Sc3O2S2 (C2/m) by r2SCAN => permittivity at 633 nm (ε1) 1.9, permittivity at 633 nm (ε2) 2.0
Am(CO3)F (P-62m) by r2SCAN => energy above hull 0.0 meV/atom, cohesive energy 5.83 eV/atom, density 7.54 g/cm³, formation energy with spin-orbit coupling -2.634 eV/atom
CuLaO2 (P63/mmc) by r2SCAN+U => volume 18.1 Å³/atom [experiment: CuLaO2 (R-3m): volume = 18.10 Å³/atom (diffraction)]
W4Nb2Ta3 (C2/m) by r2SCAN => formation energy -0.07 eV/atom
Sn2In2S3 (C2/c) by r2SCAN+rVV10 => electrons per atom (filled shells, S 3p) 4.6, band centre from the Fermi level (filled shells, S 3p) -4.06 eV
Mg30CoNbO32 (P4/mmm) by r2SCAN+U => electron mass (in the ab plane) 26 m_e
YAg3Te3 (R-3), holes by HSE06+SOC => Seebeck coefficient at 600 K (doping 1e+18 per cm³) 469 μV/K, Seebeck coefficient at 600 K (doping 1e+19 per cm³) 283 μV/K, Seebeck coefficient at 600 K (doping 1e+20 per cm³) 159 μV/K, Seebeck coefficient at 600 K (doping 1e+21 per cm³) 58 μV/K
UCoSr2O6 (P21/c), at a temperature of 300 K by r2SCAN+U => lattice thermal conductivity 3.2 W/(m K), isotopically pure lattice thermal conductivity 3.2 W/(m K), lattice thermal conductivity in 100 nm grains 2.5 W/(m K), lattice thermal diffusivity 1.3 mm²/s, isochoric heat capacity 2.52 MJ/(m³ K), heat capacity weighted anharmonic linewidth percent of frequency 3.3
Cr2Cu2O7 (Fdd2) by r2SCAN+U => nearest neighbours (Cr–O) 1.65 Å, nearest neighbours (Cu–O) 1.93 Å
Cs3As2Br6Cl3 (P-3m1) by r2SCAN+rVV10 shifted to the HSE06 gap => refractive index at long wavelengths 2.16, electronic permittivity 4.66, refractive index at 589 nm 2.33, birefringence at long wavelengths 0.019, birefringence at 589 nm 0.015, onset of direct absorption at 1 per μm 2.76 eV
PtSrGe3 (I4mm), +3.6% axial strain in the [001] direction by HSE06 => lowest optical phonon at the zone centre (negative if imaginary) 92.78 cm⁻¹
C4H6O2N2 (P21/c) by r2SCAN+rVV10 shifted to the HSE06 gap => onset of direct absorption at 1 per μm 6.25 eV, calculated onset above band gap 0.39 eV, onset of direct absorption at 10 per μm 6.32 eV, direct absorption at 589 nm 0.00 per μm, efficiency of an ideal solar cell 0.5 μm thick by direct absorption 0.0 %
NpYPb2O6 (P21/c) by r2SCAN+U => electrons per atom (filled shells, Np 6d) 1.6, band centre from the valence band top (filled shells, Np 6d) -4.11 eV, electrons per atom (filled shells, Np 5f) 3.6, band centre from the valence band top (filled shells, Np 5f) -1.52 eV, electrons per atom (filled shells, O 2p) 4.8, band centre from the valence band top (filled shells, O 2p) -2.82 eV
SiC (P3m1), under biaxial strain of +3% in the (11-20) plane by HSEsol => calculated smallest direct gap 3.580 eV, energy relative to the unstrained cell 32.72 meV/atom, mean in-plane stress, positive in tension 16.41 GPa [experiment: unstrained SiC (3C, F-43m): smallest direct gap = 6.0 eV (298 K)]
Ni2EuP2 (I4/mmm) by r2SCAN => band centre from the Fermi level (filled shells, P 3p) -4.70 eV
URaO3 (Imma) by r2SCAN+U => formation energy -3.38 eV/atom
AuCdCsS2 (Cmme) by HSEsol => formation energy -0.82 eV/atom
SnPtCe (P-62m) by r2SCAN => mean Bader charge (Ce) 1.49 e, mean Bader charge (Pt) -1.54 e, mean Bader charge (Sn) 0.04 e
tetragonal W5Si3 by r2SCAN => density of states within about 0.4 eV of the Fermi level 0.532 states/eV per atom
PuH2CP2O6 (C2/m) by r2SCAN (remark: without LO-TO splitting) => highest zone-center phonon 3082 cm-1
C8H14ClN3O4S (P21) by r2SCAN+rVV10 => volume 9.4 Å³/atom
Pt3Cs2Se4 (Fmmm), mobile electrons by r2SCAN+SOC => Seebeck coefficient at 600 K (doping 1e+18 per cm³) -718 μV/K, Seebeck coefficient at 600 K (doping 1e+19 per cm³) -520 μV/K, Seebeck coefficient at 600 K (doping 1e+20 per cm³) -322 μV/K, Seebeck coefficient at 600 K (doping 1e+21 per cm³) -129 μV/K
AlHg2AgSe3S (Cm) by HSE06 => calculated band gap 1.10 eV
Fm-3m BaSe(100) on a P-3m1 BaMg2Sb2(10-11) substrate, lattice match 2 by r2SCAN+rVV10 => work of separation 0.610 J/m², shortest distance across 2.63 Å, interface dipole -0.702 eV